Simulation summary

| Compound | Space group | System | measured | Theory | Remark | Result |
|---|---|---|---|---|---|---|
| zinc blende aluminum arsenide | F-43m | - | volume 22.67 Å³/atom (diffraction) | r2SCAN | - | average volume per atom 22.9 Å^3/atom |
| Re2CuTlO8 | P-3m1 | - | - | HSE06 | - | computed bandgap energy 2.54 eV |
| V5CrO6 | P-1 | - | - | r²SCAN+U | - | D_calc 5.46 g/cm3; energy relative to the most stable decomposition products 51 meV/atom |
| BeZn3Se4 | P-43m | - | - | r²SCAN+rVV10 | - | average volume per atom 21.0 Å^3/atom |
| Cd8SeSTe6 | Cm | - | - | PBEsol | - | formation energy -0.42 eV per atom |
| alpha-tungsten carbide | - | - | - | PET-OMAD-S (machine-learned potential) | without LO-TO splitting | top zone-centre optical mode 637 cm-1 |
| Co6TaTi | P-6m2 | - | - | PBE | - | formation energy -0.19 eV per atom |
| CdBiSe | R-3m | - | - | r²SCAN+rVV10 | - | net spin moment 0.00 μ_B/atom |
| AlB3N4 | P-43m | +3.38% shear strain between [110] and [001] | - | HSE06 | - | computed bandgap energy 4.76 eV |
| yttrium thiophosphate | I-4 | - | - | AM05 | - | computed direct band gap 2.028 eV |
| lithium arsenate | Pmn2_1 | N substituting for O (site 3 of 3), substituted fraction x = 1/16 | - | MACE-MPA-0 (machine-learned potential) | - | energy of substitution 4.91 eV |
| rock-salt HfC | Fm-3m | +1.5% uniaxial strain along [001] | - | PBE | - | ρ0λ along c 26.45 10⁻¹⁶ Ω m²; total energy per atom referenced to zero strain 3.843 meV/atom; uniaxial stress (tension positive) 6.480 GPa |